First-principles data

r2SCAN+rVV10 run on ZnH2SBr2 (space group Cmc2_1) finished: volume = 22.4 Å³/atom
HSE run on La2NAs (space group P4/mmm) finished: volume = 24.4 Å³/atom
r²SCAN run on CeNH (space group F-43m) finished: volume = 13.3 Å³/atom
PET-OMat-S (machine-learned potential) run on Cr2NiZn intermetallic (space group P4/mmm) finished: volume = 11.8 Å³/atom
r²SCAN run on Nb10Si7 (niobium silicide) (space group P-31m) finished: volume = 16.0 Å³/atom
vdW-DF2 run on Sn2HgMgAs3P (space group P1) finished: volume = 30.7 Å³/atom
r²SCAN run on Mg3ZrIr4 intermetallic (space group P4/mmm) finished: volume = 15.5 Å³/atom
r²SCAN run on SrIrPdGe2 (strontium iridium palladium germanide) (space group P4/nmm) finished: volume = 19.3 Å³/atom
GGA-PBEsol run on TiNbMnRu intermetallic (space group Cmm2) finished: volume = 14.0 Å³/atom
r²SCAN run on pyrochlore Hf2Gd2O7 finished: volume = 13.3 Å³/atom
r2SCAN+D3(BJ)-ATM+SOC run on Ca2Rh intermetallic (space group Fm-3m) finished: volume = 26.7 Å³/atom
r²SCAN run on Mg4HfN4 (magnesium hafnium nitride) (space group P-3m1) finished: volume = 12.5 Å³/atom
r²SCAN run on La4In3Ga intermetallic (space group P4/mmm) finished: volume = 29.9 Å³/atom
r²SCAN run on NdIr2 intermetallic (space group Fd-3m) finished: volume = 18.6 Å³/atom [measured: volume 18.33 Å³/atom (diffraction)]
GGA-PBEsol run on Pd5Cu3 intermetallic (space group I4mm) finished: volume = 13.4 Å³/atom
HSE run on RuCoNiAl3 intermetallic (space group P4mm), (001)-plane biaxial strain: +2% finished: volume = 12.4 Å³/atom